Computed values

Within r2SCAN meta-GGA, Ca₃Si (Pnma) is found to have an average volume per atom of 32 Å³ per atom.
Within r2SCAN meta-GGA, NiTaSi (Pnma) is found to have an average volume per atom of 13 Å³ per atom.
Be₄Sn₄P₆BiSb (P1) was studied in HSE06 hybrid DFT, where its average volume per atom equals 22 Å³ per atom.
Sn₂Ti₃HfC₂ (P3m1) was studied in r2SCAN meta-GGA, where its average volume per atom equals 16 Å³ per atom.
Within r2SCAN meta-GGA, Pt₄Pd₃V (I4/mmm) is found to have an average volume per atom of 15 Å³ per atom.
Within r2SCAN meta-GGA, Rh₃Mg₂Te (P-3m1) is found to have an average volume per atom of 16 Å³ per atom.
Al₄Zr₂C₅ (R-3m) was studied in vdW-DF-cx, where its average volume per atom equals 12 Å³ per atom. In the lab, Al4Zr2C5 (R3m) shows a volume of 11.86 Å³/atom (diffraction).
Within r2SCAN meta-GGA, Pd₈Mn₂Ti (C2/m) is found to have an average volume per atom of 15 Å³ per atom.
Pd₅MgSe (P4/mmm) was studied in LAK, where its average volume per atom equals 17 Å³ per atom.
tetraindium triselenide (In₄Se₃) (Pnnm) was studied in BLYP (remark: it relaxed far from the starting structure), where its average volume per atom equals 34 Å³ per atom.
TiPdAu (I4mm) (-2% uniaxial strain along [110]) was studied in DFT-LDA, where its average volume per atom equals 15 Å³ per atom.
Within r2SCAN meta-GGA, GaAlP2 (I-42d) is found to have an average volume per atom of 20 Å³ per atom.